DFT results

formula  space group  case  theory  result  lab value
RhPtGe  F-43m  -  r2SCAN meta-GGA  shear modulus 68.5 GPa; Young's modulus 185 GPa; Poisson ratio 0.35; density 12.9 g/cm³; hydrostatic bulk modulus 206 GPa; universal anisotropy index 0.56  -
Ga2TeSe2  P1  -  DFT (PBEsol)  volume 26.6 Å³ per atom  Ga2TeSe2 (I41md): volume 28.26 Å³/atom (diffraction)
Na3Ga(HPO4)(PO4)(OH)  C2/m  CB electrons  HSE06 + spin-orbit coupling  highest power factor over relaxation time (300 K) 2.9 ×10¹⁰ W/(m K² s); highest power factor over relaxation time (600 K) 8.1 ×10¹⁰ W/(m K² s); highest power factor over relaxation time (900 K) 15 ×10¹⁰ W/(m K² s)  -
Ba2YAlSe5  P-1  -  r2SCAN+rVV10  electrons per atom (filled shells, Ba 5p) 6.0; band centre from the valence band top (filled shells, Ba 5p) -12.28 eV; electrons per atom (filled shells, Y 4d) 1.8; electrons per atom (filled shells, Al 3p) 1.8; electrons per atom (filled shells, Se 4p) 5.0; band centre from the valence band top (filled shells, Se 4p) -1.64 eV  -
chalcopyrite CdSnAs2  I-42d  -0.5% biaxial strain in the (100) plane  DFT (PBEsol)  volume 27.8 Å³ per atom  -
La3Y5O12  P1  -  r2SCAN meta-GGA  powder d 0.38 pm/V; largest d with pump and harmonic polarised alike 0.67 pm/V; Miller ratio 0.016 pm/V  -
RuIr2Ga3  Cmmm  -  r2SCAN meta-GGA  nearest neighbours (Ru–Ga) 2.58 Å; nearest neighbours (Ir–Ga) 2.59 Å  -
Cs8PdI6  I4/mmm  -  r2SCAN+rVV10  volume 48.2 Å³ per atom  -
Ta2MnRh  P4/mmm  -  r2SCAN meta-GGA  electrons per atom (filled shells, Ta 5d) 4.0; band centre from the Fermi level (filled shells, Ta 5d) -2.47 eV; electrons per atom (filled shells, Mn 3d) 5.6; band centre from the Fermi level (filled shells, Mn 3d) -2.68 eV; electrons per atom (filled shells, Rh 4d) 8.2; band centre from the Fermi level (filled shells, Rh 4d) -3.24 eV  -
hexagonal BaZrSe3  P63/mmc  electrons  HSE06 + spin-orbit coupling  Seebeck coefficient at 900 K (doping 1e+18 per cm³) 9 μV/K; Seebeck coefficient at 900 K (doping 1e+19 per cm³) -14 μV/K; Seebeck coefficient at 900 K (doping 1e+20 per cm³) -126 μV/K  -
Mg4PtSi2  R-3m  -  HSE06 hybrid DFT  calculated band gap 0.00 eV  -
Ca3Ag4Al7  C2/m  (112) surface  r2SCAN meta-GGA  work function 3.81 eV  -
MoW3  Immm  +2% biaxial strain parallel to (010)  EAM (force field)  lowest optical phonon at the zone centre (negative if imaginary) 125.6 cm⁻¹  -
WCr2  -  (10-10) slab, around 8 angstroms thick, outermost chromium swapped out for molybdenum  HSE06 hybrid DFT  density of states within about 0.2 eV of the Fermi level 0.646 states/eV per atom  -
TaRh2Pt  P4/mmm  -  r2SCAN meta-GGA  volume 14.8 Å³ per atom  -
TmCo6Ge6  P6/mmm  -  r2SCAN meta-GGA  states at the Fermi level per eV per atom of its element (Tm 5d) 0.16; states at the Fermi level per eV per atom of its element (Co 3d) 0.36; states at the Fermi level per eV per atom of its element (Ge 4s) 0.009; states at the Fermi level per eV per atom of its element (Ge 4p) 0.095  -